Computed values

In experiments on GaSb (F-43m), the cohesive energy is 2.96 eV per atom (heats of formation), the density is 5.62 g/cm³ (298 K) and the formation enthalpy is -41.9 kJ/mol. When gallium antimonide [No. 166] is calculated with r²SCAN+rVV10, the energy above hull is 84 meV/atom, the cohesive energy is 3.04 eV/atom, the density is 5.55 g/cm³ and the formation energy with spin-orbit coupling is -0.122 eV/atom.
We ran r2SCAN meta-GGA on pyrite-type zinc diselenide(210) surface (terminated by half a plane of Zn over Se, from the bulk band edges) and found that its surface ionization energy is 5.34 eV.